crystal & symmetry & case & theory & remark & result & experimental value \\
\hline
orthorhombic SrY5Ag6 & Cmmm, #65 & - & r²SCAN & - & mean Bader charge (Sr) 1.27 e; mean Bader charge (Y) 1.58 e; mean Bader charge (Ag) -1.53 e & - \\
monoclinic MoSe2 (molybdenum diselenide) & C2/m, #12 & - & r²SCAN+rVV10 & - & calculated band gap 0.0 eV & MoSe2 (2H, P63/mmc): band gap 1.1 eV (bulk, indirect) \\
SrPd2Bi3 & C2/m & - & r²SCAN+rVV10 & - & formation energy -0.4 eV per atom & - \\
trigonal HfPd2P2 (11-20) & P-3m1, #164 & 3.9 Å thick film & LDA & - & density of states within about 0.2 eV of the Fermi level 0.628 states/eV per atom & - \\
beta-diniobium carbide & P-31m, #162 & - & r²SCAN & - & highest mode slope 3.6 cm-1/GPa; highest mode Gruneisen parameter 1.39; least Gruneisen parameter of modes from 50 cm-1 0.75; bulk modulus 250 GPa & - \\
ThMo6Se6S2 & R-3 & - & DD-RSH-CAM with spin-orbit coupling & - & calculated excess of the least direct gap over the band gap by DD-RSH-CAM 0.23 eV & - \\
orthorhombic Ca4InSn3 & Pmm2, #25 & - & r²SCAN & - & resistivity times mean free path along worst axis 230 ×10⁻¹⁶ Ω m² & - \\
CaHfWO6 & P-31c & - & r²SCAN & - & bulk over shear modulus 2.05; longitudinal sound speed 5.16 km/s; transverse sound speed 2.80 km/s; mean sound speed 3.13 km/s; Debye temperature 392 K; minimum lattice thermal conductivity 1.1 W/(m K) & - \\
L12 TaCo3 & Pm-3m & Bi substituting for Ta, 1 in 8 & PET-MAD-S 1.6 (machine-learned potential) & - & substitution energy 3.1 eV & - \\
orthorhombic SrAgAsO4 & Cmcm, #63 & - & r²SCAN shifted to the HSE06 gap & - & refractive index at 589 nm (along a) 1.80; refractive index at 589 nm (along b) 1.84; refractive index at 589 nm (along c) 1.85 & - \\
wurtzite indium arsenide & P63mc, #186 & electrons in the conduction band & HSE06 + spin-orbit coupling & - & highest power factor over relaxation time (300 K) 0.64 ×10¹⁰ W/(m K² s); highest power factor over relaxation time (600 K) 1.8 ×10¹⁰ W/(m K² s); highest power factor over relaxation time (900 K) 3.4 ×10¹⁰ W/(m K² s) & - \\
rhombohedral Cr2GaN & R-3m, #166 & - & MACE-MPA-0 (machine-learned potential) & - & elastic Debye temperature 442.8 K & - \\
melilite-type Ba2ZnGe2OS6 (110) & - & top layer a half layer of Zn, then 2 S & r²SCAN & - & filled surface states above valence top 0.77 eV; tensile surface stress averaged over directions 0.0 N/m & - \\
trigonal Ti2SnPtS8 & P3m1, #156 & - & r²SCAN & - & hole mass (harmonic mean over directions) 2.090 m_e & - \\
LiRhGeO4 & Imma & - & r²SCAN shifted to the HSE06 gap & - & onset of direct absorption at 1 per μm 4.08 eV; calculated onset above band gap 0.40 eV; onset of direct absorption at 10 per μm 4.29 eV; direct absorption at 589 nm 0.00 per μm; efficiency of an ideal solar cell 0.5 μm thick by direct absorption 0.0 % & - \\
ScHf4O9(OH) & Pca21 & - & r²SCAN & - & formation energy -3.5 eV per atom & - \\
Na4Br3Cl & Pm-3m & - & HSE06 & - & calculated band gap 5.7 eV & - \\
KNa2BO3 & Pmmn & Mg on Na's site, in the growth that favours it most & r²SCAN with HSE06 band edges & further charges may be stable & formation energy with Fermi level in mid gap -0.22 eV & - \\
rhombohedral IrPt3 & R-3m, #166 & - & r²SCAN & - & interband ε2 (3 eV) 12; interband ε2 (5 eV) 4.6 & - \\
orthorhombic HfNb5 & Cmmm, #65 & - & r²SCAN & - & field gradient Vzz (Hf) 4.29 ×10²¹ V/m²; field gradient's asymmetry (Hf) 0.68; quadrupole coupling size (Hf) 350 MHz; highest NQR line (Hf) 71.3 MHz & - \\
orthorhombic Ba4B2ON4 & Cmce, #64 & missing N atom, defect formation energy minimized over growth conditions & r²SCAN with HSE06 band edges & further charges may be stable & formation energy with Fermi level in mid gap 0.32 eV & - \\
monoclinic TiO(SO4) (titanyl sulfate) & C2/c, #15 & - & r²SCAN & has imaginary modes & most imaginary phonon frequency -38 cm-1; highest phonon frequency 1326 cm-1; highest longitudinal phonon frequency at gamma 1326 cm-1 & - \\
LiYbSb & Pnma & - & HSE06 & - & calculated band gap 0.5 eV & - \\
tetragonal ZnCoON & P4/nmm, #129 & - & r²SCAN & without LO-TO splitting & highest zone-center phonon frequency 722 cm⁻¹ & - \\
monoclinic CsCrP2O2Se4S & C2, #5 & - & r²SCAN+rVV10 & - & net magnetic moment 0.0 μB per atom & - \\
Ca2PdAu & P21/m & - & r²SCAN & - & formation energy -0.8 eV per atom & - \\
orthorhombic CeNiC2 & Amm2, #38 & - & revTPSS & - & spin moment of Ce 0.46 μB & ordered moment 0.25 μB (orthorhombic CeNiC2 type, for Ce, neutron diffraction) \\
orthorhombic Ba2Ag5Ga5 & Amm2, #38 & - & r²SCAN & - & absorption of a small sphere in water (400 to 700 nm) 15 μm²/μm³; absorption of a small sphere in water (700 to 1350 nm) 4.7 μm²/μm³ & - \\
hexagonal YbPdAs & P-62m, #189 & - & r²SCAN & - & volume 19 Å³ per atom & - \\
Rb7NaZn2O6 & P-1 & - & r²SCAN shifted to the HSE06 gap & - & refractive index at long wavelengths 1.74; electronic permittivity 3.03; refractive index at 589 nm 1.79; birefringence at long wavelengths 0.053; birefringence at 589 nm 0.074; Abbe number 17 & - \\
pseudobrookite cobalt dititanate & - & - & r²SCAN+U & - & mean electron effective mass 3.00 electron masses & - \\
orthorhombic Ti2Rh3Ir3 & Pmmm, #47 & 193Ir Mössbauer spectrum & r²SCAN & - & mean isomer shift against Ir metal 1.01 mm/s & - \\